Q: What does r2SCAN give for Pt2KF11 (space group Ibam, #72)?
A: The mean spins with what they induce (Pt) is 1 μB.

Q: What does SevenNet-l3i5 (machine-learned potential) give for ordered Ir3Sn0.5Ge0.5 (space group P4/nbm, #125)?
A: The energy of formation is 0.0 eV per atom.

Task: estimate the HSE06 result for the (11-20) surface plane of InHf6N (space group R-3, #148) (8.4 Å film).
Answer: calculated band gap 0.0 eV

Q: What does LDA give for PbCdTe2 (space group R3m, #160) (remark: doubtful: it includes the strain energy of another functional's geometry)?
A: The energy of formation is -0.2 eV per atom.

Q: What does r²SCAN+U give for TiCu3La6Sr2O16 (space group Cmmm, #65)?
A: The field gradient Vzz (Sr) is 3.60 ×10²¹ V/m², the field gradient's asymmetry (Sr) is 0.56, the quadrupole coupling size (Sr) is 26.6 MHz, the highest NQR line (Sr) is 4.31 MHz, the field gradient Vzz (Ti) is 5.85 ×10²¹ V/m² and the field gradient's asymmetry (Ti) is 0.16.

Q: What does PBEsol give for CsNiH (space group Cmcm)?
A: The elastic Debye temperature is 147.9 K.

Q: What does PET-OMat-S (machine-learned potential) give for nickel monoboride (NiB) (space group Cmcm, #63) (remark: without LO-TO splitting)?
A: The top optical phonon is 755 cm⁻¹.

Q: What does r²SCAN+rVV10 with HSE06 band edges give for a sulfur vacancy (V_S) in I-copper tungsten sulfide?
A: The emission width at 300 K (electron capture at charge +1) is 0.30 eV.

Task: estimate the HSE06 result for ReNi5 (space group P-62m).
Answer: lowest optical phonon at the zone centre (negative if imaginary) 131.2 cm⁻¹

Task: estimate the HSE06 result for KAgHfTe3 (space group P21/m).
Answer: calculated least direct gap 0.72 eV

Task: estimate the r²SCAN+rVV10 result for K2P (space group R-3m, #166).
Answer: volume 30 Å³ per atom

As measured, InPS4 (I-4) has a band gap of 3.44 eV.
Task: estimate the LDA result for InPS4 (space group I-4, #82).
Answer: calculated band gap 2.1 eV

Q: What does r²SCAN+rVV10 give for Fm-3m Ac(100) on R-3m Ca2AsI(10-14)?
A: The shortest distance across is 3.15 Å and the interface dipole is 0.205 eV.

Q: What does SCAN give for zirconium monogermanide (ZrGe) (space group Cmcm, #63) (+1.5% biaxial strain in the (001) plane)?
A: The volume is 19 Å³ per atom.

Task: estimate the r²SCAN with HSE06 band edges result for an oxygen vacancy (V_O) in WLu6O12 (space group R-3, #148) (site 18f at 0.03 0.22 0.4) (remark: further charges may be stable).
Answer: zero phonon line (hole capture at charge +1) 3.23 eV, relaxation energy (hole capture at charge +1) 0.99 eV, mean phonon energy (hole capture at charge +1) 73 meV, lower bound on the Huang Rhys factor (hole capture at charge +1) 13.6, classical barrier to nonradiative capture (hole capture at charge +1) 1.27 eV and emission peak if radiative (hole capture at charge +1) 2.24 eV

Q: What does PBEsol give for LaCsTe2O8 (space group P-3m1, #164)?
A: The mean electron mass is 0.74 electron masses.

Q: What does HSE06+SOC give for electrons in the conduction band of hexagonal strontium nickelate (space group P6_3/mmc, #194)?
A: The Seebeck coefficient at 600 K (doping 1e+18 per cm³) is -776 μV/K, the Seebeck coefficient at 600 K (doping 1e+19 per cm³) is -578 μV/K, the Seebeck coefficient at 600 K (doping 1e+20 per cm³) is -380 μV/K and the Seebeck coefficient at 600 K (doping 1e+21 per cm³) is -191 μV/K.

Task: estimate the r²SCAN with HSE06 band edges result for a scandium atom occupying a zinc lattice site (Sc_Zn) in wurtzite zinc monoxide (space group P6_3mc, #186) (in the growth that favours it most) (remark: further charges may be stable).
Answer: formation energy with Fermi level at valence band top (charge +1) -1.82 eV and formation energy with Fermi level at valence band top (charge 0) 0.68 eV

Task: estimate the r2SCAN result for CrB-type NbB (space group Cmcm) (+2% uniaxial strain along [100]).
Answer: longest distance from Nb to its first shell of neighbours 2.583 Å and mean transverse strain -0.449 %

Task: estimate the r²SCAN+U result for Co3(BO3)2 (space group P21212).
Answer: electron mass (along b) 4.8 m_e

Q: What does PBEsol give for an iron atom occupying a manganese lattice site (Fe_Mn) in thortveitite-type dimanganese diphosphate (space group C2/m, #12) (1 in 8) (remark: not the ground state)?
A: The substitution energy is 1.3 eV.

Task: estimate the r2SCAN result for Al5NiFe (space group Cmcm, #63).
Answer: resistivity at 300 K of a square wire 8 nm wide in r2SCAN 48.0 μΩ cm

Task: estimate the AMSET without the carriers' screening of phonons (r²SCAN's bands fitted to HSE06's, with spin-orbit coupling) result for Sb2Te3 (space group P63mc) (temperature: 600, bands: hse06, carriers: holes, doping: 19).
Answer: Seebeck coefficient with 10¹⁹ holes per cm³ at 600 K by AMSET 128 μV/K, peak power factor with holes at 600 K by AMSET 10.4 μW/(cm K²), peak power factor with holes at 600 K by AMSET along the best axis 17.7 μW/(cm K²), ratio of the best axis's peak power factor with holes at 600 K by AMSET to the worst axis's at that doping 2.3 and peak figure of merit with holes at 600 K for an assumed lattice 0.25

Task: estimate the r2SCAN result for InAu4Pd4 (space group I4/mmm, #139).
Answer: plasma frequency 6.73 eV, rms Fermi velocity 8.98 ×10⁵ m/s, resistivity times mean free path 10.3 ×10⁻¹⁶ Ω m², lowest plasma frequency 6.55 eV, highest plasma frequency 7.07 eV and resistivity times mean free path along best axis 10.0 ×10⁻¹⁶ Ω m²